Calculated properties

BaVO3 (Pm-3m); MACE-MPA-0 (machine-learned potential); polycrystalline longitudinal sound velocity: 6.520 km/s; transverse acoustic velocity vT in polycrystalline form: 3.383 km/s; Debye temperature from elastic wave velocities: 481.0 K
ZnSe, -2.4% [001] uniaxial strain; PBEsol; polycrystalline longitudinal sound velocity: 4.423 km/s; transverse acoustic velocity vT in polycrystalline form: 2.300 km/s; Debye temperature from elastic wave velocities: 272.7 K; vs observed: unstrained ZnSe (F-43m): longitudinal speed of sound = 4.37 km/s, transverse speed of sound = 2.46 km/s, Debye temperature = 273 K
CsCl-type IrGa (Pm-3m); PBEsol; polycrystalline longitudinal sound velocity: 4.459 km/s; transverse acoustic velocity vT in polycrystalline form: 1.804 km/s; Debye temperature from elastic wave velocities: 253.9 K
NbRu2Al (Fm-3m, #225), under an applied pressure of 3 GPa; PET-OMAD-S (machine-learned potential); polycrystalline longitudinal sound velocity: 6.643 km/s; transverse acoustic velocity vT in polycrystalline form: 3.715 km/s; Debye temperature from elastic wave velocities: 508.8 K
CsCl-type RbBr (Pm-3m, #221); PET-OMAD-S (machine-learned potential); polycrystalline longitudinal sound velocity: 2.695 km/s; transverse acoustic velocity vT in polycrystalline form: 1.533 km/s; Debye temperature from elastic wave velocities: 156.9 K; vs observed: RbBr (Fm-3m): transverse speed of sound = 1.4 km/s (at 298 K), Debye temperature = 131 K (calorimetric, limit T to 0 K); RbBr (NaCl structure, Fm-3m): longitudinal speed of sound = 2.587 km/s (polycrystal, derived from elastic constants and density, VRH average)
C15 NaPt2 (Fd-3m, #227); PBEsol; polycrystalline longitudinal sound velocity: 4.319 km/s; transverse acoustic velocity vT in polycrystalline form: 2.422 km/s; Debye temperature from elastic wave velocities: 309.6 K
rock-salt KBr; PBEsol; polycrystalline longitudinal sound velocity: 3.066 km/s; transverse acoustic velocity vT in polycrystalline form: 1.705 km/s; Debye temperature from elastic wave velocities: 172.4 K; vs observed: longitudinal speed of sound = 3.08 km/s (298 K), transverse speed of sound = 1.695 km/s (isotropic speed), Debye temperature = 173 K (single crystal)
C15 LaRh2, lattice parameters set to LaPt2 values; PET-MAD-S 1.6 (machine-learned potential); polycrystalline longitudinal sound velocity: 3.955 km/s; transverse acoustic velocity vT in polycrystalline form: 1.930 km/s; Debye temperature from elastic wave velocities: 237.7 K